Computed values

tetragonal Nb2Cu2B (#127) by DFT (r2SCAN) => average volume per atom 13.0 Å3/atom
orthorhombic Al2In2PAsSb2 (#42) by HISS => average volume per atom 27.5 Å3/atom
La10Y9S27 (C2/m) by DFT (r2SCAN) => average volume per atom 24.0 Å3/atom
hexagonal Hg3S2Se (#186) by DFT (r2SCAN) => average volume per atom 27.3 Å3/atom
monoclinic Ba5Au5Zn2 (#12) by DFT (r2SCAN) => average volume per atom 31.0 Å3/atom
rhombohedral Ba2CuGe (#160) by r2SCAN+rVV10 => average volume per atom 37.5 Å3/atom
zinc-blende cadmium sulphide (#216) by DFT (r2SCAN) => average volume per atom 25.4 Å3/atom [measured: volume = 24.81 Å³/atom (diffraction)]
rhombohedral Ti2Pd3In2 (#166) by DFT (r2SCAN) => average volume per atom 18.0 Å3/atom
TiNb2Mo3 (Cmmm) by DFT (r2SCAN) => average volume per atom 16.4 Å3/atom
monoclinic nickel monosilicide (NiSi) (#12) by DFT (r2SCAN) => average volume per atom 12.4 Å3/atom [measured: NiSi (Pnma): volume = 12.10 Å³/atom (diffraction)]
monoclinic HfNb2MoC4 (#12), +0.75% uniaxial deformation along [001] by DFT (r2SCAN) => average volume per atom 11.3 Å3/atom
orthorhombic SrSnTe3 (#62) by r2SCAN+rVV10 => average volume per atom 32.3 Å3/atom
orthorhombic PdSn3 (#64) by DFT (r2SCAN) => average volume per atom 23.0 Å3/atom [measured: volume = 22.60 Å³/atom (diffraction)]
monoclinic Al3GaS4Te2 (#8) by PET-OMAD-S (machine-learned potential) => average volume per atom 25.1 Å3/atom
orthorhombic AgZn2Al (#25) by DFT (r2SCAN) => average volume per atom 15.3 Å3/atom
Au4Ag2ZnCd (I4/mmm) by DFT (r2SCAN) => average volume per atom 17.3 Å3/atom
Pd3Pt2Cu4 (C2/m) by DFT (r2SCAN) => average volume per atom 13.6 Å3/atom
monoclinic CNTSe (Cu2NiSnSe4) (#5) by DFT (r2SCAN) => average volume per atom 22.3 Å3/atom
rhombohedral gallium antimonide (GaSb) (#166) by DFT (PBEsol) => average volume per atom 28.8 Å3/atom
hexagonal Ta6FeAlGa (#174) by MS-B86bl => average volume per atom 16.4 Å3/atom
orthorhombic HgSnBi2 (#59) by r2SCAN+rVV10 => average volume per atom 29.1 Å3/atom
tetragonal Zr2W7Cu3 (#123) by DFT (r2SCAN) => average volume per atom 15.9 Å3/atom
tetragonal TiGeMoO6 (#113) by hybrid DFT (HSE06) => average volume per atom 10.3 Å3/atom
orthorhombic ScZnRhO4 (#74) by AM05 => average volume per atom 11.3 Å3/atom
CaMg5Se6 (C2/m) by r2SCAN-L => average volume per atom 21.2 Å3/atom
triclinic copper tungstate (#2) by HSEsol => average volume per atom 10.9 Å3/atom [measured: volume = 11.10 Å³/atom (diffraction)]
tetragonal MgPd7As2 (#139) by DFT (r2SCAN) => average volume per atom 16.1 Å3/atom
TiMoB2C (R3m) by DFT (PBEsol) => average volume per atom 9.1 Å3/atom
orthorhombic ZrTa2Ru (#71) by DFT (r2SCAN) => average volume per atom 17.7 Å3/atom
orthorhombic TiVB2 (#38), 3/3 superlattice by PET-OMAD-S (machine-learned potential) => average volume per atom 9.6 Å3/atom
orthorhombic Ag3Au4Ga (#71) by DFT (r2SCAN) => average volume per atom 17.3 Å3/atom
tetragonal SrAgAlGe2 (#119) by DFT (r2SCAN) => average volume per atom 21.4 Å3/atom